{"formula": "Bi2Mg2Ca", "sg": "P-3m1, trigonal", "experiment": "volume = 29.57 Å³/atom (173 K, diffraction)", "xc": "r²SCAN+D3(BJ)", "volume [Å³ per atom]": 29.5}
{"formula": "rock-salt HfN", "sg": "Fm-3m", "case": "-2.4% biaxial strain in the (110) plane", "experiment": "unstrained HfN (Fm-3m): volume = 11.53 Å³/atom (diffraction)", "xc": "DFT (r2SCAN)", "volume [Å³ per atom]": 11.2}
{"formula": "MoCuCl4", "sg": "P-1, triclinic", "xc": "r²SCAN+rVV10", "density [g/cm³]": 3.98, "cohesive energy [eV/atom]": 3.59}
{"formula": "CdKSb", "sg": "P4/nmm, tetragonal", "xc": "DFT (r2SCAN)", "net magnetic moment [μB per atom]": 0.00}
{"formula": "InGa2YN4", "sg": "P3m1", "xc": "DFT-PBEsol", "remark": "doubtful", "static dielectric constant": 13.2}
{"formula": "NiMnGeSb", "sg": "P3m1, trigonal", "xc": "r²SCAN+rVV10", "net magnetic moment [μB per atom]": 0.00}
{"formula": "TlHg2InTe4", "sg": "I-42m", "xc": "r²SCAN+rVV10", "volume [Å³ per atom]": 33.5}
{"formula": "Mn2Th3N6", "sg": "I4/mmm", "xc": "DFT (r2SCAN)", "calculated least direct gap [eV]": 0.35}
{"formula": "BeMgSc2", "sg": "Fm-3m, cubic", "xc": "DFT (r2SCAN)", "density [g/cm³]": 2.64, "energy above competing phases [meV/atom]": 138, "cohesive energy [eV/atom]": 3.33, "states at Fermi level [per eV per atom]": 0.88}
{"formula": "In2ZnSeS3", "sg": "P2_1/m, monoclinic", "xc": "DFT (r2SCAN)", "density [g/cm³]": 4.54, "cohesive energy [eV/atom]": 3.33}
{"formula": "ZnBa2As2", "sg": "Ibam, orthorhombic", "case": "temperature: 300, doping: 20", "xc": "DFT (r2SCAN)", "conductivity mass with 10²⁰ electrons per cm³ at 300 K [mₑ]": 0.67, "complexity factor with 10²⁰ electrons per cm³ at 300 K": 1.3, "peak power factor with electrons at 300 K for 10 fs [μW/(cm K²)]": 4.5, "peak power factor with electrons at 300 K for 10 fs along the best axis [μW/(cm K²)]": 13.9, "ratio of the best axis's peak power factor with electrons at 300 K to the worst axis's at that doping": 6.5, "conductivity mass with 10²⁰ holes per cm³ at 300 K [mₑ]": 0.58}
{"formula": "InLiSiTe4", "sg": "I-4, tetragonal", "xc": "hybrid DFT (HSE06)", "calculated band gap [eV]": 2.32}
{"formula": "TiZr2O3", "sg": "P-62m, hexagonal", "xc": "DFT-PBE", "density [g/cm³]": 6.24, "energy above competing phases [meV/atom]": 33, "cohesive energy [eV/atom]": 7.10, "states at Fermi level [per eV per atom]": 0.06}
{"formula": "cubic BAs", "sg": "F-43m", "experiment": "volume = 13.63 Å³/atom (diffraction)", "xc": "GFN1-xTB (tight binding)", "volume [Å³ per atom]": 13.1}
{"formula": "SnPb2F6", "sg": "P2_1/c, monoclinic", "xc": "r²SCAN+rVV10", "formation energy [eV per atom]": -2.55}
{"formula": "Ce2LaCsBr10", "sg": "I4/mmm, tetragonal", "xc": "r²SCAN+U", "density [g/cm³]": 4.83, "energy above competing phases [meV/atom]": 37}
{"formula": "H2N2O6Cl2", "sg": "P2_1/c, monoclinic", "xc": "r²SCAN+D4", "density [g/cm³]": 1.92, "energy above competing phases [meV/atom]": 25}
{"formula": "BiNaO2", "sg": "C2/c, monoclinic", "xc": "hybrid DFT (HSE06)", "calculated band gap [eV]": 1.88}
{"formula": "Cs2BeMn2Te4", "sg": "P42/nnm", "xc": "r²SCAN+rVV10", "largest atomic moment [μB]": 4.26, "magnetisation [T]": 0.00, "lead of parallel spins over the best other order [meV per magnetic atom]": -94}
{"formula": "TaNbS2Se2", "sg": "P3m1, trigonal", "case": "As_S center (next to 3 Ta), 1 out of 8", "xc": "PBE+D3(BJ)", "density of states within about 0.4 eV of the Fermi level [states/eV per atom]": 0.598}
{"formula": "PtSnSe4", "sg": "C2/m, monoclinic", "case": "nanosheet, layer number N = 1", "xc": "r²SCAN+D3(BJ)-ATM", "cleavage energy [J/m²]": 0.25}
{"formula": "Cd2STe", "sg": "P-4m2", "xc": "Stillinger-Weber (force field)", "volume [Å³ per atom]": 29.1}
{"formula": "Cd2HgS3", "sg": "P3m1, trigonal", "case": "with the lattice vectors of HgZn2S3", "xc": "HSE06@PBE", "calculated band gap [eV]": 1.65}
{"formula": "rhombohedral In2ZnS4", "experiment": "band gap = 2.86 eV (300 K, direct, allowed, optical)", "xc": "DFT-PBE", "calculated band gap [eV]": 0.13}